Calculated properties

Task: estimate the PBEsol result for Nb3Ni2 (space group No. 139) (remark: without LO-TO splitting).
Answer: maximum zone-center phonon frequency (no LO-TO splitting) 236 cm-1

Task: estimate the PBEsol result for 6H-SiC (space group No. 186) (-0.5% equibiaxial strain in (10-10)) (remark: without LO-TO splitting).
Answer: maximum zone-center phonon frequency (no LO-TO splitting) 943 cm-1
In the lab, unstrained SiC (3-layer polytype, F-43m) shows a highest zone-centre phonon of 795 cm⁻¹ (Raman).

Task: estimate the PET-OMat-S (machine-learned potential) result for Nb3Mo3RuIr (space group Pmm2) (remark: without LO-TO splitting).
Answer: maximum zone-center phonon frequency (no LO-TO splitting) 325 cm-1

Q: What does PBEsol give for MgZn4Se2Te3 (space group R3m) (on the lattice of MgCd4Se2Te3) (remark: without LO-TO splitting)?
A: The maximum zone-center phonon frequency (no LO-TO splitting) is 234 cm-1.

Task: estimate the LDA result for Zr2Te (space group P63/mmc) (on the lattice of Zr2Se) (remark: without LO-TO splitting).
Answer: maximum zone-center phonon frequency (no LO-TO splitting) 300 cm-1

Q: What does r2SCAN give for Ba7Pt(BO3)6 (space group R-3) (remark: without LO-TO splitting)?
A: The maximum zone-center phonon frequency (no LO-TO splitting) is 1323 cm-1.

Q: What does PET-OMAD-S (machine-learned potential) give for Ti2TaMo3 (space group P4mm) (remark: without LO-TO splitting)?
A: The maximum zone-center phonon frequency (no LO-TO splitting) is 265 cm-1.

Task: estimate the r2SCAN result for Co3MnTe4 (space group No. 215) (remark: without LO-TO splitting).
Answer: maximum zone-center phonon frequency (no LO-TO splitting) 230 cm-1